{"formula": "BiMg2VO6", "sg": "Cmcm", "xc": "r²SCAN", "V/N [Å^3/atom]": 13.3}
{"formula": "Au2In", "sg": "Cmc21, #36", "xc": "PBEsol", "V/N [Å^3/atom]": 19.5}
{"formula": "cubic Laves phase ZrCo2", "case": "ε_[001] = +0.8%, uniaxial", "xc": "LDA", "V/N [Å^3/atom]": 12.8, "experiment": "unstrained ZrCo2 (Fd-3m): volume = 13.89 Å³/atom (diffraction)"}
{"formula": "NbMoSiC3", "sg": "P3m1, #156", "case": "P3m1 configuration, 36% heteroatomic pairs", "xc": "PBEsol", "V/N [Å^3/atom]": 12.3}
{"formula": "Be2ZnTe3", "sg": "Cc", "xc": "r²SCAN+rVV10", "V/N [Å^3/atom]": 24.2}
{"formula": "platinum(IV) iodide", "sg": "Pbca, #61", "xc": "r²SCAN+rVV10", "V/N [Å^3/atom]": 34.9, "experiment": "volume = 34.80 Å³/atom (diffraction)"}
{"formula": "Hf6CuAg5", "sg": "Cmm2", "xc": "PBEsol", "V/N [Å^3/atom]": 18.4}
{"formula": "olivine-type CaYGaO4", "xc": "r²SCAN", "V/N [Å^3/atom]": 14.1}
{"formula": "Ga3O3(AsO4)", "sg": "R3m, #160", "xc": "r²SCAN", "V/N [Å^3/atom]": 11.6}
{"formula": "InGa2PSb2", "sg": "P3m1, #156", "case": "under 2 GPa", "xc": "PBEsol", "V/N [Å^3/atom]": 26.6}
{"formula": "Zn2CdHg4STe6", "sg": "Cm, #8", "xc": "HSE06", "V/N [Å^3/atom]": 31.9}
{"formula": "Cs3CrF6", "sg": "C2/m, #12", "xc": "r²SCAN+U", "V/N [Å^3/atom]": 20.8}
{"formula": "Ti3Ir2Ga3", "sg": "P-62m, #189", "xc": "r²SCAN", "V/N [Å^3/atom]": 15.7}
{"formula": "Ba3Co", "sg": "Cmmm, #65", "xc": "HSE06", "V/N [Å^3/atom]": 48.3}
{"formula": "ScCuSi", "sg": "P63/mmc, #194", "xc": "r²SCAN", "V/N [Å^3/atom]": 15.9}
{"formula": "La2MnIr4As3", "sg": "P-4m2, #115", "xc": "PBEsol", "remark": "not the ground state", "V/N [Å^3/atom]": 17.9}